Computed values

Within r2SCAN, the (10-11) surface of Ni3Pd2 (R-3m) (ending in half a plane of Ni over Pd, Ni and Ni) is found to have a workfunction of 4.68 eV.

The (001) surface of WCr (Imma) (17.0 Å film) was studied in OFR2, where its workfunction equals 4.78 eV.

Within r2SCAN, a BaCaSn<sub>3</sub>(001) slab (Cmce) (2 Ba termination above BaSn) is found to have a workfunction of 2.17 eV.

Within r2SCAN, the (101) surface of TbCr4Al8 (I4/mmm) (ending in half a plane of Al over Al and Cr2Al2) is found to have a workfunction of 4.37 eV.

Within r2SCAN, a HfTiZnN(150) slab (Cmcm) is found to have a workfunction of 3.67 eV.

Within r2SCAN, a L21 Co<sub>2</sub>TiSn(100) slab (TiSn termination above 2 Co) is found to have a workfunction of 3.90 eV.

The (113) surface of HfTiIr6 (P4/mmm) was studied in r2SCAN, where its workfunction equals 4.71 eV.

a Mg<sub>6</sub>Pd(110) slab (Cmcm) (Mg termination above 2 Mg) was studied in r2SCAN, where its workfunction equals 3.64 eV.

Within r2SCAN, a UAsP(100) slab (P4/nmm) (UAsP termination above UAsP) is found to have a workfunction of 4.04 eV.

The (100) surface of fcc Ca (Fm-3m) (ending in Ca over Ca) was studied in r2SCAN, where its workfunction equals 2.78 eV. As measured, Ca (Fm-3m) has a work function of 2.87 eV.

a Ca<sub>2</sub>Zn<sub>3</sub>Ga(001) slab (Cm) (Ca termination above Zn) was studied in r2SCAN, where its workfunction equals 2.83 eV.

a Hf<sub>3</sub>C(001) slab (Immm) was studied in r²SCAN+rVV10, where its workfunction equals 3.34 eV.

The (010) surface of Ba8NiPdAu2 (P2/m) (ending in Ba2Au over Ba2Pd) was studied in r2SCAN, where its workfunction equals 2.44 eV.

a Sr<sub>2</sub>In<sub>7</sub>(10-10) slab (P-3m1) was studied in r2SCAN, where its workfunction equals 3.36 eV.

Within r2SCAN, the (11-21) surface of TiNiGa (P-62m) (ending in Ni over Ga) is found to have a workfunction of 4.54 eV.

Within r2SCAN, a Tm<sub>2</sub>Ni<sub>2</sub>Sn(100) slab (P4/mbm) (Tm termination above Ni) is found to have a workfunction of 3.15 eV.

an ordered LaCuGe<sub>0.5</sub>Si<sub>0.5</sub>(10-10) slab (P-6m2) (2 La termination above CuSi) was studied in r2SCAN, where its workfunction equals 2.39 eV.

Within r2SCAN, the (211) facet of Na (elemental sodium) (Im-3m) (Na termination above Na) is found to have a workfunction of 2.73 eV. Experimentally, Na (Im-3m) has a work function of 2.75 eV.

Within LDA, the (10-2) surface of NaHgGe (P21/c) is found to have a workfunction of 3.26 eV.

The (010) surface of Zr4ZnO2 (Cmcm) was studied in r2SCAN, where its workfunction equals 3.38 eV.

Within r2SCAN, a MoRuP<sub>2</sub>(10-12) slab (P6<sub>3</sub>/mmc) is found to have a workfunction of 4.85 eV.

Within PBEsol, a CuHfP<sub>2</sub>(101) slab (P4/nmm) (9.9 Å slab) is found to have a workfunction of 5.05 eV.

an IrPt<sub>2</sub>(10-10) slab (P-3m1) (21.5 Å slab) was studied in HSE06, where its workfunction equals 5.55 eV.

The (11-20) surface of Hf2Ni3CuAl2 (P3m1) (6.1 Å film) was studied in LDA, where its workfunction equals 4.39 eV.

a Zr<sub>3</sub>Re<sub>3</sub>OsBe<sub>2</sub>(100) slab (P4<sub>3</sub>22) was studied in r2SCAN, where its workfunction equals 4.18 eV.

The (110) surface of Y3GaC (Pm-3m) (ending in half a plane of Y over YGaC) was studied in r2SCAN, where its workfunction equals 2.30 eV.

The (120) surface of Fe4CoAl5 (P4/m) was studied in r2SCAN, where its workfunction equals 4.43 eV.

a Pt<sub>2</sub>PdGe<sub>4</sub>(10-11) slab (R-3m) (10.2 Å slab) was studied in r²SCAN+SOC, where its workfunction equals 4.76 eV.

Within r2SCAN, a Sr<sub>3</sub>Ru(CN)<sub>3</sub>(10-10) slab (P6<sub>3</sub>/m) (N termination above Sr) is found to have a workfunction of 2.67 eV.

ErCu4Be(11-21) (No. 187) was studied in r2SCAN, where its workfunction equals 3.99 eV.

The (116) surface of La4Zn2O (I4/mmm) was studied in r2SCAN, where its workfunction equals 2.44 eV.

a NbRhNi<sub>2</sub>(001) slab (Pmmn) (13.8 Å slab) was studied in r2SCAN, where its workfunction equals 4.59 eV.